## Ba3TiTe5 (barium titanium telluride) (space group Imm2)
r²SCAN+rVV10 results
site magnetic moment (max.): 0.99 Bohr magnetons
saturation magnetisation μ_0M_s: 0.02 T
energy of the lowest non-ferromagnetic order relative to the ferromagnetic state: 20 meV per magnetic atom

## Sc-Pt compound Sc2Pt (space group Pnma)
DFT-r2SCAN results
stiffness matrix element C44: 26.7 GPa
stiffness matrix element C55: 20.0 GPa
stiffness matrix element C66: 39.3 GPa

## MoCoB3 (molybdenum cobalt boride) (space group Cmcm)
DFT-r2SCAN results
unscreened intraband plasma energy: 4.39 eV
minimum unscreened plasma energy over polarizations: 3.37 eV
−ε′/ε″ (633 nm): 0.01
solar absorptivity of the opaque material: 38 %
visible light transmittance of a 10 nm film: 17 %
spectral extent of optical hyperbolicity: 0.00 eV

## GaAl4N5 (gallium aluminum nitride) (space group R3m), (10-11)-oriented surface
r²SCAN+rVV10 results
remark: may be polar
surface energy γ: 3.2 J m-2

## HfTiN (hafnium titanium nitride) (space group P3m1)
DFT-r2SCAN results
atomic volume: 14 Å³/atom

## YAgF4 (space group Pnma)
DFT-r2SCAN results
average QTAIM atomic volume of Ag: 18.1 Å3
average QTAIM atomic volume of Y: 11.5 Å3
average QTAIM atomic volume of F: 12.1 Å3

## Na2S2O6·2H2O (space group Pnma)
DFT-r2SCAN results
isochoric specific heat capacity (298 K): 1.01 J g⁻¹ K⁻¹

## Sn4AsSe7 (space group Cm)
r²SCAN+rVV10 results
ΔEf: -0.3 eV per atom

## Ga3Al2Sb5 (gallium aluminum antimonide) (space group C2)
DFT-r2SCAN results
average distance from Sb to its 4 nearest neighbors: 2.664 Å

## Ag6InSb (space group P4/mmm), Li substituting for Ag (next to 8 Ag, 2 In and 2 Sb), 1 in 24
DFT-r2SCAN results
lattice parameter along the a axis: 4.175 Å
cell parameter along the c axis: 8.623 Å
mean distance between the dopant and its 12 nearest neighbours: 2.968 Å
lattice volume change on a per-atom basis: -0.411 %

## eta-manganese(II) nitride, temperature: 600 K
DFT-r2SCAN results
wavenumber below which vibrational modes carry 50% of the heat current: 133 cm⁻¹
wavenumber below which vibrational modes carry 90% of the heat current: 279 cm⁻¹

## yttrium oxyorthogermanate (Y2GeO5) (space group Pnma)
DFT-r2SCAN results
atomic volume: 13 Å³/atom
measured: Y2GeO5 (C2/c): volume = 14.09 Å³/atom (300 K, diffraction)

## Y-Ti-Rh compound Y4TiRh5 (space group P4/mmm)
DFT-r2SCAN results
spectral position of the reflectivity minimum: 450 nm
minimum reflectance of the dip: 39 %

## YSc3Te2 (yttrium scandium telluride) (space group C2/m)
DFT-HSE06 results
calculated energy gap: 0.0 eV

## CaZrGe2O7 (space group C2)
DFT-r2SCAN results
bulk modulus: 125 GPa

## Sc3O5 (scandium oxide) (space group P-6m2)
DFT-r2SCAN results
calculated minimum direct band gap: 1.53 eV

## CsBaNpO4 (space group I4mm)
DFT-r2SCAN results
saturation magnetisation μ_0M_s: 0.17 T

## CrZrSnO6 (chromium zirconium tin oxide) (space group P42nm), temperature: 600 K
r²SCAN+U results
grain-interior phonon thermal conductivity parallel to a at 100 nm grain size: 4.0 W/(m·K)
intragrain lattice thermal conductivity along b for a grain size of 100 nm: 4.0 W/(m·K)
lattice thermal conductivity along the c axis within a single 100 nm grain: 3.2 W/(m·K)

## Ir2BC3 (space group Fmm2)
DFT-PBEsol results
mass per unit volume: 13.51 g cm⁻³
average nearest-neighbor distance ⟨dNN⟩: 1.758 Å
lattice parameter along the a axis: 5.356 Å
unit-cell parameter b: 9.365 Å
cell parameter along the c axis: 8.457 Å
average distance from the Ir site to its 4 nearest neighbors: 2.254 Å

## Ni-Al compound Ni2Al9 (space group P21/c)
MS1 results
average DOS within approximately ±0.4 eV of the Fermi level: 0.322 states/eV per atom

## α-quartz SiO2 (space group P3221), Ga on Si's site next to interstitial Na
DFT-r2SCAN results
pair binding energy (Ga_Si^{×} + Na_i^{•} -> (Ga_Si–Na_i)^{•}, positive = bound): 0.36 eV
pair binding energy (Ga_Si′ + Na_i^{•} -> (Ga_Si–Na_i)^{×}, positive = bound): 1.23 eV

## a-Si27.6Y6.9O65.5
DFT-HSE06 results
remark: a learned potential made the glass
calculated electronic band gap taking tail states into account: 5.889 eV

## TlHgScF6 (thallium mercury scandium fluoride) (space group P312)
DFT-r2SCAN results
ΔEf: -2.8 eV per atom

## Cu2HgSiTe2Se2 (space group C2), Te vacancy
DD-RSH-CAM results
(0/-) acceptor level above the valence band: 0.91 eV
(0/-) acceptor level below the conduction band: 0.18 eV